Calculations on L12 Rh3Zr (Pm-3m) with r2SCAN0 yield an elastic constant C33 of 392 GPa, an elastic constant C44 of 172 GPa and an elastic constant C66 of 172 GPa. With HSE06, we obtain for tetragonal SnCr4 (I4/m) an elastic constant C33 of 426.2 GPa, an elastic constant C44 of 140.2 GPa, a Poisson's ratio (Hill average) of 0.260, a longitudinal speed of sound in a polycrystal of 6.910 km/s, a transverse speed of sound in a polycrystal of 3.934 km/s and an elastic Debye temperature of 556.8 K. With PBEsol, we obtain for tetragonal GaBa2O4 (I4/mmm) an elastic constant C33 of 160.8 GPa, an elastic constant C44 of 38.21 GPa, a Poisson's ratio (Hill average) of 0.321, a longitudinal speed of sound in a polycrystal of 4.828 km/s, a transverse speed of sound in a polycrystal of 2.477 km/s and an elastic Debye temperature of 335.3 K. As measured, TaKO3 (Pm-3m) has a C44 of 109 GPa (at room temperature). With PBE+D3, we obtain for cubic perovskite TaKO3 an elastic constant C33 of 436 GPa, an elastic constant C44 of 99.3 GPa and an elastic constant C66 of 99.3 GPa.